Simulation summary

formula  symmetry  case  method  result  experiment
ZrSiO4  I41/amd  at 10 GPa  HSE06@PBE  calculated lowest direct bandgap 7.493 eV  -
FeMoO4  P-1  -  r²SCAN+U  calculated density 5.33 g cm⁻³; E_hull (compound itself excluded from the hull) 1 meV/atom  FeMoO4 (β (MnMoO4 type, monoclinic), C2/m): density = 4.368 g/cm³ (X-ray density)
ordered Mg0.5Zn0.5O  P-4m2  +1.6% biaxial strain in the (100) plane  DFT-PBE  calculated lowest direct bandgap 1.768 eV  Mg0.5Zn0.5O (alloy, P63mc): band gap = 4.5 eV (film)
NaMgNbO4  P3  -  DFT (r2SCAN)  magnetization M 0.00 μB/atom  -